DFT results

compound & space group & case & functional & remark & result & expt. \\
\hline
ScIn$_2$S$_4$ & Imma & - & HISS & - & density of states within about 0.4 eV of the Fermi energy 0.332 states/eV per atom & - \\
P in place of Si at the interface of NiSi(010) on Si(001) & - & 1.69×10¹⁴ per cm² & r2SCAN meta-GGA & an idealized interface; this method failed its lab check & energy for Si-site substitution in the second NiSi atomic layer with respect to the main interfacial site 0.20 eV; energy difference ΔE (Si site in the bulk-like region of NiSi minus main interfacial site) 0.60 eV & - \\
YAg$_2$Sn$_3$Se$_6$ & C2/m & - & r2SCAN+rVV10 & - & (ρλ)_max (worst transport axis) 42.9 ×10⁻¹⁶ Ω m² & - \\
Zr6AuBi2 & P-62m & - & r2SCAN meta-GGA & - & elastic tensor component C$_{11}$ 192 GPa; elastic tensor component C$_{12}$ 87.2 GPa; elastic tensor component C$_{13}$ 78.5 GPa; elastic tensor component C$_{33}$ 156 GPa; elastic tensor component C$_{44}$ 65.1 GPa & - \\
Mn$_4$Te$_3$Se & P$\bar{6}$m2 & - & r2SCAN meta-GGA & - & elastic tensor component C$_{11}$ 91.6 GPa; elastic tensor component C$_{12}$ 41.7 GPa; elastic tensor component C$_{13}$ 36.6 GPa; elastic tensor component C$_{33}$ 103 GPa; elastic tensor component C$_{44}$ 19.6 GPa & - \\
NaLi2TaSe4 & P-42m & - & r2SCAN+rVV10 & - & Ta 5d orbital occupancy per atom 3.8; Se 4p orbital occupancy per atom 4.8; normalized first moment of the occupied Se 4p projected density of states about the VBM -1.35 eV & - \\
CaCo$_3$(P$_2$O$_7$)$_2$(10$\bar{1}$) & P2$_1$/c & a half layer of O termination above Co, O (out of PO), O, P (out of PO), a half layer of O and O & r2SCAN+U & - & occupied surface-state energy relative to the VBM 0.24 eV; unoccupied surface-state depth (E$_c$ − E$_{ss}$) 0.13 eV; average surface stress (f$_{xx}$ + f$_{yy}$)/2 (positive in tension) 0.5 N/m & - \\
AlB2-type tungsten diboride & P6/mmm & - & r2SCAN meta-GGA & - & volume per atom 8.7 Å3/atom & volume = 8.03 Å³/atom (diffraction) \\